First-principles data

rutile TiO2 by r2SCAN0 → B_0 259 GPa [lab value: bulk modulus 210.6 GPa (rutile, 298 K, Reuss value from single-crystal elastic constants)]
Ti2CuAg (P4mm) by r2SCAN meta-GGA → B_0 135 GPa
RbZn4P3 (R-3m), using the KZn4P3 cell parameters by MACE-MPA-0 (machine-learned potential) → B_0 51 GPa
CoRh3As4 (Pm) by r2SCAN meta-GGA → B_0 160 GPa
Sc2ZrMoO8 (Cmmm) by r2SCAN meta-GGA → B_0 195 GPa
C10H9N3OS (P-1) by r2SCAN+rVV10 → B_0 12 GPa
Rb2Tl2PdO6 (C2/m) by r2SCAN meta-GGA → B_0 73 GPa
CrAs (Pnma) by DFT (PBE) → B_0 90 GPa
stishovite (SiO2) by r2SCAN meta-GGA → B_0 310 GPa [lab value: bulk modulus 313 GPa (rutile type, single crystal, single-crystal XRD compression)]
RhIn2 (P4/mmm) by r2SCAN meta-GGA → B_0 109 GPa
La8W2Te4SeS (C2/m) by r2SCAN meta-GGA → B_0 55 GPa
BaMnZnF6 (P312) by MACE-MPA-0 (machine-learned potential) → B_0 55 GPa
Co4Pd4PtCu4 (I4/m) by EAM (force field) → B_0 147 GPa
ordered Hf0.25Zr0.75Ru (R-3m) by r2SCAN meta-GGA → B_0 196 GPa
SmAg3Se3 (R-3) by r2SCAN+rVV10 → B_0 49 GPa
Mo5Ni6Al (Immm) by MACE-MPA-0 (machine-learned potential) → B_0 207 GPa
rocksalt LiBr (Fm-3m) by r2SCAN+rVV10 → B_0 30 GPa [lab value: bulk modulus 24.1 GPa (ultrasonic)]
AgPdO(PO4) (P-1) by r2SCAN meta-GGA → B_0 103 GPa
Co2Cu3 (R-3m) by DFT (PBEsol) → B_0 193 GPa
Pd3Pt3Ga2 (Pmmm) by r2SCAN meta-GGA → B_0 207 GPa
Pt4Ni3Ga (I4/mmm) by MACE-MPA-0 (machine-learned potential) → B_0 206 GPa
RuS2 (Pnnm) by r2SCAN meta-GGA → B_0 172 GPa
Ba2Zn3Si (Fmmm) by r2SCAN meta-GGA → B_0 38 GPa
BaSc2As2O (P4/mmm) by r2SCAN meta-GGA → B_0 66 GPa
Ti4AuAlN2 (P-6m2) by r2SCAN meta-GGA → B_0 177 GPa
Zr3RhAl3Si2 (P-62m) by r2SCAN meta-GGA → B_0 146 GPa
YSc2GeC (P4/mmm) by r2SCAN meta-GGA → B_0 102 GPa
NaKTa2S4 (P-3m1) by DFT (PBEsol) → B_0 84 GPa
TiPdPt (Pnma) by r2SCAN meta-GGA → B_0 202 GPa
C9H11NS3 (P1) by rVV10 → B_0 12 GPa
PdCr2O6 (Pnnm) by r2SCAN meta-GGA → B_0 172 GPa
In2GeS4 (Pnma) by r2SCAN meta-GGA → B_0 45 GPa